According to r²SCAN+rVV10, a-TaGaO$_{x}$ (Ta:Ga = 65:35) (remark: a learned potential made the glass) has a dens. of 6.554 g/cc, an elastic modulus of 81.334 GPa, a mean number of nearest neighbours around a cation of 5.146, a mean bond length of 1.929 angstrom and a formation energy per atom (E$_{form}$) of -2.722 eV per atom.

At the DFT-r2SCAN level, BaZn3O4 (Cmmm) shows a crystallographic density D$_{x}$ of 5.306 g/cc, an average distance from each atom to its closest neighbor of 2.086 angstrom, a lattice parameter a of 5.696 angstrom, a b of 11.36 angstrom, a length of lattice vector c of 3.845 angstrom and an average Zn-site bond length (4 nearest neighbors) of 1.998 angstrom.

According to r²SCAN+rVV10, Tl2PdAs2Se5 (C2/c) has a crystallographic density D$_{x}$ of 6.36 g/cc, a formation energy ΔE$_{cp}$ relative to the most competing phases of 69 meV per atom and a cohesive energy of 3.13 eV per atom.

According to DFT-r2SCAN, Ni11Si5 (Pm-3m) has a crystallographic density D$_{x}$ of 7.728 g/cc, an average distance from each atom to its closest neighbor of 2.356 angstrom, a lattice parameter a of 5.528 angstrom and an average Ni-site bond length (8 nearest neighbors) of 2.401 angstrom.

According to r²SCAN+rVV10, Zn2AlO2(AsO4) (Cm) has a crystallographic density D$_{x}$ of 5.33 g/cc, a formation energy ΔE$_{cp}$ relative to the most competing phases of 51 meV per atom and a cohesive energy of 4.73 eV per atom.

According to DFT-PBEsol, Fe$_{4}$Mo$_{4}$GeSi$_{3}$ (Pmn2$_{1}$) has a crystallographic density D$_{x}$ of 8.43 g/cc, a formation energy ΔE$_{cp}$ relative to the most competing phases of 36 meV per atom and a DOS at the Fermi level of 0.63 per eV per atom.

According to r²SCAN+D3(BJ), YMnSi (P4/nmm) has a crystallographic density D$_{x}$ of 5.221 g/cc, an average distance from each atom to its closest neighbor of 2.599 angstrom, a lattice parameter a of 3.888 angstrom, a length of lattice vector c of 7.233 angstrom and an average Y-site bond length (8 nearest neighbors) of 3.010 angstrom. Experimentally, it has a = 3.97, c = 7.15 Å (powder).

At the DFT-r2SCAN level, Ni$_{2}$PdFeMn$_{2}$ (P3m1) shows a crystallographic density D$_{x}$ of 8.407 g/cc, an average distance from each atom to its closest neighbor of 2.494 angstrom, a lattice parameter a of 4.146 angstrom, a length of lattice vector c of 5.168 angstrom and an average Pd-site bond length (14 nearest neighbors) of 2.734 angstrom.

At the DFT-r2SCAN level, KHIBr (P63mc) shows a crystallographic density D$_{x}$ of 2.488 g/cc, an average distance from each atom to its closest neighbor of 2.155 angstrom, a lattice parameter a of 5.299 angstrom, a length of lattice vector c of 13.55 angstrom, an average Br nearest-neighbor distance of 1.631 angstrom and an average I nearest-neighbor distance of 1.986 angstrom.

At the DFT-r2SCAN level, Ti3N2 (Pnma) shows a crystallographic density D$_{x}$ of 5.06 g/cc, a formation energy ΔE$_{cp}$ relative to the most competing phases of 12 meV per atom, a cohesive energy of 6.39 eV per atom and a DOS at the Fermi level of 0.41 per eV per atom.

According to DFT-r2SCAN, Bi$_{4}$Pb$_{7}$Te$_{11}$Se$_{2}$ (P-1) has a crystallographic density D$_{x}$ of 7.37 g/cc, a formation energy ΔE$_{cp}$ relative to the most competing phases of 33 meV per atom and a cohesive energy of 2.86 eV per atom.

At the r²SCAN+rVV10 level, BaBiO3 (Pm-3m) shows a crystallographic density D$_{x}$ of 7.93 g/cc, a formation energy ΔE$_{cp}$ relative to the most competing phases of 28 meV per atom, a cohesive energy of 4.71 eV per atom and a DOS at the Fermi level of 0.16 per eV per atom. Experimentally, BaBiO3 (orthorhombic) has a density of 7.88 g/cm³.

According to DFT-r2SCAN, La$_{6}$P$_{2}$Se$_{3}$S (C2/m) has a crystallographic density D$_{x}$ of 5.79 g/cc, a formation energy ΔE$_{cp}$ relative to the most competing phases of 2 meV per atom, a cohesive energy of 5.61 eV per atom and a DOS at the Fermi level of 0.41 per eV per atom.

According to r²SCAN+U, UK$_{2}$Cl$_{5}$ (Pnma) has a crystallographic density D$_{x}$ of 3.62 g/cc.

At the DFT-PBEsol level, MgSnO$_{3}$ (magnesium metastannate) (Cmcm) shows a crystallographic density D$_{x}$ of 5.841 g/cc, an average distance from each atom to its closest neighbor of 2.067 angstrom, a lattice parameter a of 3.005 angstrom, a b of 9.797 angstrom, a length of lattice vector c of 7.379 angstrom and a mean interatomic distance between tin and its 6 nearest neighbouring atoms of 2.081 angstrom.

According to r²SCAN+rVV10, CdSb$_{2}$ (I4$_{1}$22) has a crystallographic density D$_{x}$ of 6.27 g/cc, a formation energy ΔE$_{cp}$ relative to the most competing phases of 20 meV per atom and a cohesive energy of 2.34 eV per atom.